Calculated properties

Compound	Symmetry	Case	Theory	Result	measured
ordered Ga0.5Al0.5P	R3m	-	PBEsol on HSE06 bands + SOC	electron mobility at 300 K (mean over directions) 312.0 cm²/(V s); electron mobility at 300 K (in the basal plane) 287.3 cm²/(V s); electron mobility at 300 K (along c) 361.3 cm²/(V s); hole mobility at 300 K (mean over directions) 147.0 cm²/(V s); hole mobility at 300 K (in the basal plane) 158.9 cm²/(V s); hole mobility at 300 K (along c) 123.1 cm²/(V s)	-
zinc-blende GaP	-	-2.4% (001) biaxial strain	PBEsol on HSE06 bands + SOC	electron mobility at 300 K (mean over directions) 388.1 cm²/(V s); electron mobility at 300 K (in the strained plane, on average) 316.7 cm²/(V s); electron mobility at 300 K (normal to the strained plane) 531.0 cm²/(V s); hole mobility at 300 K (mean over directions) 434.7 cm²/(V s); hole mobility at 300 K (in the strained plane, on average) 445.3 cm²/(V s); hole mobility at 300 K (normal to the strained plane) 413.6 cm²/(V s)	unstrained GaP (zincblende, F-43m): electron mobility = 160 cm²/(V s) (300 K, drift mobility), hole mobility = 150 cm²/(V s) (300 K)
MgZnO2	P-6m2	-2% uniaxial strain along [1-100]	PBEsol on HSE06 bands + SOC	electron mobility at 300 K (mean over directions) 207.1 cm²/(V s); electron mobility at 300 K (along the stress) 215.8 cm²/(V s); electron mobility at 300 K (across the stress, on average) 202.8 cm²/(V s)	-
zinc-blende ZnSe	F-43m	-1% biaxial strain in the (001) plane	PBEsol on HSE06 bands + SOC	electron mobility at 300 K (mean over directions) 808.6 cm²/(V s); electron mobility at 300 K (in the strained plane, on average) 809.4 cm²/(V s); electron mobility at 300 K (normal to the strained plane) 807.0 cm²/(V s); hole mobility at 300 K (mean over directions) 87.56 cm²/(V s); hole mobility at 300 K (in the strained plane, on average) 94.36 cm²/(V s); hole mobility at 300 K (normal to the strained plane) 73.95 cm²/(V s)	ZnSe (F-43m): hole mobility = 28 cm²/(V s) (300 K, undoped); unstrained ZnSe (F-43m): electron mobility = 400 cm²/(V s) (295 K, drift mobility, time of flight)